DFT results

crystal	symmetry	system	experiment	method	remark	result
NbTa	Pm-3m	on the lattice of NbW	-	revPBE	-	average DOS within approximately ±0.2 eV of the Fermi level 1.401 states/eV per atom; average Fermi velocity 5.587 10⁵ m/s
Mo2TaN3	#189	-	-	DFT-PBEsol	-	average DOS within approximately ±0.2 eV of the Fermi level 0.527 states/eV per atom; G_Hill 193.9 GPa; Young's modulus (Voigt–Reuss–Hill average) 495.2 GPa; elastic tensor component C11 658.1 GPa; elastic tensor component C12 190.1 GPa; elastic tensor component C13 214.0 GPa
Ag2Na	#227	-	-	DFT (LDA)	-	average DOS within approximately ±0.2 eV of the Fermi level 0.262 states/eV per atom
SnLi2	#194	-	-	DFT-PBEsol	-	average DOS within approximately ±0.2 eV of the Fermi level 0.290 states/eV per atom
Ru2RhTa	#123	-	-	RPBE	-	average DOS within approximately ±0.2 eV of the Fermi level 1.024 states/eV per atom; average Fermi velocity 4.423 10⁵ m/s
TaS2	-	sheet, two layers, parallel, S over S	-	r2SCAN+D3(BJ)	-	average DOS within approximately ±0.2 eV of the Fermi level 0.514 states/eV per atom; interlayer binding energy of the bilayer 0.296 J m⁻²
ZrHf2C2N	#164	-	-	DFT (r2SCAN)	-	average DOS within approximately ±0.2 eV of the Fermi level 0.154 states/eV per atom; G_Hill 192.2 GPa; Young's modulus (Voigt–Reuss–Hill average) 458.6 GPa; elastic tensor component C11 508.5 GPa; elastic tensor component C12 122.5 GPa; elastic tensor component C13 120.7 GPa
antiperovskite CdCNi3	Pm-3m	-	-	DFT-PBEsol	-	average DOS within approximately ±0.2 eV of the Fermi level 0.815 states/eV per atom; G_Hill 71.28 GPa; Young's modulus (Voigt–Reuss–Hill average) 192.2 GPa; elastic tensor component C11 353.6 GPa; elastic tensor component C12 139.1 GPa; elastic tensor component C44 53.91 GPa
L12 TiPd3	Pm-3m	-0.8% uniaxial strain along [001]	-	DFT (LDA)	doubtful	average DOS within approximately ±0.2 eV of the Fermi level 0.313 states/eV per atom
gamma-TiAl	P4/mmm	at 15 GPa	-	vdW-DF-cx	-	average DOS within approximately ±0.2 eV of the Fermi level 0.844 states/eV per atom; average Fermi velocity 3.922 10⁵ m/s; orientationally averaged unscreened plasma frequency 5.305 eV; basal-plane Drude plasma energy ħω_p 5.474 eV; c-axis Drude plasma frequency 4.948 eV; direction-averaged resistivity scaling figure of merit (ρ_0λ) 7.922 10⁻¹⁶ Ω m²
SnS	#131	at the lattice parameters of PtS	-	DFT (r2SCAN)	-	average DOS within approximately ±0.2 eV of the Fermi level 0.477 states/eV per atom
Zr3HfC4	#123	-	-	DFT-PBEsol	-	average DOS within approximately ±0.2 eV of the Fermi level 0.145 states/eV per atom
TiSnHfN3	#107	-	-	DFT (r2SCAN)	-	average DOS within approximately ±0.2 eV of the Fermi level 0.344 states/eV per atom; orientationally averaged unscreened plasma frequency 5.891 eV; basal-plane Drude plasma energy ħω_p 7.046 eV; c-axis Drude plasma frequency 2.194 eV; direction-averaged resistivity scaling figure of merit (ρ_0λ) 10.02 10⁻¹⁶ Ω m²; basal-plane ρλ 7.002 10⁻¹⁶ Ω m²
perovskite-type Rh3YB	#221	-	-	DFT (LDA)	-	average DOS within approximately ±0.2 eV of the Fermi level 0.670 states/eV per atom
VWC2	#187	-	-	DFT-PBE	-	average DOS within approximately ±0.2 eV of the Fermi level 0.696 states/eV per atom; average Fermi velocity 2.559 10⁵ m/s
Ni3Co2	#71	-	-	DFT-PBEsol	-	average DOS within approximately ±0.2 eV of the Fermi level 1.211 states/eV per atom; spin polarization near E_F -74.21 %; highest spin magnetic moment among all atomic sites 1.632 μ_B
SrSi	#63	at the lattice parameters of CaSi	-	DFT-PBE	-	average DOS within approximately ±0.2 eV of the Fermi level 0.352 states/eV per atom
AlTiN2	#129	at the lattice parameters of ScAlN2	-	DFT-PBEsol	-	average DOS within approximately ±0.2 eV of the Fermi level 0.238 states/eV per atom
body-centered cubic Mo	-	external pressure of 2.5 GPa	Mo (Im-3m) at ambient pressure: shear modulus 120 GPa (polycrystal, arc-cast); Mo (bcc, Im-3m) at ambient pressure: Young's modulus 324 GPa (298 K), C11 460 GPa, C12 176 GPa (single crystal, 298 K)	DFT-PBEsol	-	average DOS within approximately ±0.2 eV of the Fermi level 0.617 states/eV per atom; average Fermi velocity 8.066 10⁵ m/s; G_Hill 128.6 GPa; Young's modulus (Voigt–Reuss–Hill average) 336.4 GPa; elastic tensor component C11 510.8 GPa; elastic tensor component C12 182.9 GPa
(010) Sn8CuAu surface	#21	6.1 Å thin film	-	DFT-PBE	doubtful	average DOS within approximately ±0.2 eV of the Fermi level 0.419 states/eV per atom
(100) MoTaN2 surface	#44	7.2 Å thin film	-	DFT-PBEsol	-	average DOS within approximately ±0.2 eV of the Fermi level 0.535 states/eV per atom
rock-salt ZrB	-	-	-	DFT (r2SCAN)	-	average DOS within approximately ±0.2 eV of the Fermi level 0.558 states/eV per atom; average Fermi velocity 6.843 10⁵ m/s; orientationally averaged unscreened plasma frequency 6.961 eV; direction-averaged resistivity scaling figure of merit (ρ_0λ) 7.250 10⁻¹⁶ Ω m²
B1 TaC	-	under biaxial strain of +0.8% in the (001) plane	unstrained TaC (Fm-3m): plasma energy 7.9 eV (fit to optical phase data)	DFT (LDA)	-	average DOS within approximately ±0.2 eV of the Fermi level 0.317 states/eV per atom; average Fermi velocity 9.506 10⁵ m/s; orientationally averaged unscreened plasma frequency 8.249 eV; basal-plane Drude plasma energy ħω_p 8.248 eV; c-axis Drude plasma frequency 8.252 eV; direction-averaged resistivity scaling figure of merit (ρ_0λ) 6.946 10⁻¹⁶ Ω m²
body-centered cubic K	-	external pressure of 3 GPa	K (Im-3m) at ambient pressure: plasma energy 3.9 eV	DFT-PBEsol	-	average DOS within approximately ±0.2 eV of the Fermi level 0.680 states/eV per atom; average Fermi velocity 7.906 10⁵ m/s; orientationally averaged unscreened plasma frequency 4.754 eV; direction-averaged resistivity scaling figure of merit (ρ_0λ) 16.98 10⁻¹⁶ Ω m²